Computed values

Task: estimate the r2SCAN+rVV10 result for triclinic C11H10Cl2N2O4 (P-1, no. 2).
Answer: ⟨q_Bader⟩(C) 0.42 e, ⟨q_Bader⟩(H) 0.23 e, ⟨q_Bader⟩(O) -1.24 e, ⟨q_Bader⟩(N) -0.76 e and ⟨q_Bader⟩(Cl) -0.23 e

Task: estimate the r²SCAN result for tetragonal Ta5As4 (I4/m, no. 87).
Answer: calculated band-gap energy 0.0 eV

Q: What does r²SCAN give for monoclinic Ga2Ti7O6 (C2/m, no. 12)?
A: The average volume per atom is 12 Å3/atom.

Q: What does r²SCAN give for the (310) facet of orthorhombic Sr2LaCu2GaO7 (Ima2, no. 46) (Cu termination above Sr, from the bulk band edges)?
A: The conduction band minimum below the vacuum level is 3.6 eV.

Task: estimate the r2SCAN+rVV10 result for Th2Cu (I4/mcm).
Answer: elongation of the Wulff shape 1, flatness of the equilibrium crystal habit 1.01, weighted surface energy of the Wulff shape 1.47 J m⁻², energy of formation of a 5 nm nanocrystal 0.209 eV/atom, degree of sphericity of the equilibrium crystal habit 0.97 and {001} Wulff area fraction 4.9 %

Q: What does r²SCAN give for tetragonal Co5Si (P4/mmm, no. 123)?
A: The calculated band-gap energy is 0.0 eV.

Q: What does r²SCAN give for Sc2RuCu (P4/mmm)?
A: The minimum Sc–Ru interatomic distance is 2.75 Å and the minimum Sc–Cu interatomic distance is 2.83 Å.

Q: What does r²SCAN give for tetragonal TaCu2Zn3 (P4/mmm, no. 123)?
A: The ⟨q_Bader⟩(Ta) is 0.56 e, the ⟨q_Bader⟩(Cu) is -0.18 e and the ⟨q_Bader⟩(Zn) is -0.07 e.

Task: estimate the HSE result for orthorhombic ZrCoGe (Pnma, no. 62).
Answer: average volume per atom 15 Å3/atom

Q: What does r²SCAN give for cubic Nb6RuIn (Pm-3, no. 200)?
A: The ρ(300 K) is 58 μΩ·cm.

Task: estimate the r²SCAN result for cubic SrPtAl (P213, no. 198).
Answer: heat of formation -0.9 eV/atom

Q: What does r2SCAN+rVV10 give for a film of tetragonal BaNb4O6(001) on tetragonal MgF2(100)?
A: The shortest interfacial contact distance is 1.99 Å and the interface dipole barrier is -2.71 eV.

When MoN (hexagonal delta, P63mc) is measured, the bulk modulus is 335 GPa (powder, synchrotron XRD in diamond-anvil cell).
Q: What does r²SCAN give for orthorhombic molybdenum mononitride (Pnma, no. 62) (nonmagnetic calculation)?
A: The bulk modulus B is 350 GPa.

Task: estimate the r²SCAN result for orthorhombic Ca5Au (Pnma, no. 62).
Answer: density of states at the Fermi level with spin-orbit coupling 0.98 per eV per atom

Task: estimate the r²SCAN result for the (100) facet of orthorhombic Co3Al2Sn2 (Immm, no. 71).
Answer: vacuum work function 4.6 eV

Task: estimate the PBEsol+DMFT result for ferroelectric lithium niobate (-2% isotropic strain within the (0001) plane).
Answer: highest long-lived on-site d-electron moment in the paramagnetic (PM) phase 0.000 μ_B and maximum instantaneous local moment of a d shell 1.359 μ_B

Q: What does r2SCAN with HSE06 band edges give for a native O interstitial (O_i) in orthorhombic zirconia (Pca21, no. 29) (at the allowed chemical potentials that minimize its formation energy)?
A: The defect formation energy ΔHD,q (q = 0, EF = EV) is 2.66 eV, the defect formation energy ΔHD,q (q = -1, EF = EV) is 5.18 eV and the defect formation energy ΔHD,q (q = -2, EF = EV) is 6.98 eV.

Task: estimate the DD-r2SCANH with spin-orbit coupling result for La2ZrS5 (Pnma) (on the r2SCAN structure).
Answer: calculated band-gap energy 2.1 eV

Q: What does r2SCAN+U give for monoclinic CsTi3Si2O(PO4)6 (C2/c, no. 15)?
A: The elastic constant C46 is -1.3 GPa.

Q: What does r²SCAN give for θ-CuGa2 (P4/mmm)?
A: The mass density is 7.40 g/cc, the formation energy ΔEcp relative to the most competing phases is 20 meV per atom, the crystal binding energy relative to isolated atoms is 3.27 eV/atom and the density of states at the Fermi energy is 0.23 per eV per atom.

Q: What does r²SCAN give for tetragonal Ba2Pt4Ga3Sb (P-4m2, no. 115)?
A: The width of the hyperbolic region is 0.00 eV and the mean imaginary dielectric constant ε₂ due to interband transitions at wavelengths of 800 to 2500 nm is 35.

Task: estimate the HSE result for trigonal NaTlUCl6 (P-31c, no. 163).
Answer: highest U on-site moment magnitude within atom-centered spheres 1.88 μ_B

Task: estimate the r2SCAN+U result for pseudobrookite ferric titanate.
Answer: largest magnetic moment from the spin density integrated over an atomic sphere 3.90 μ_B and ΔE (lowest non-altermagnetic order minus lowest altermagnetic order) -90 meV per magnetic atom

Task: estimate the r2SCAN+rVV10 result for melt-quenched amorphous (HfO2)0.57(TiO2)0.23(MgO)0.2 (remark: a learned potential made the glass).
Answer: Cahill-Pohl minimum thermal conductivity at room temperature 0.98 W/(m K), Cahill-Pohl minimum thermal conductivity at high temperature 1.1 W/(m K), longitudinal wave velocity 5.08 km s⁻¹ and shear wave velocity 2.66 km s⁻¹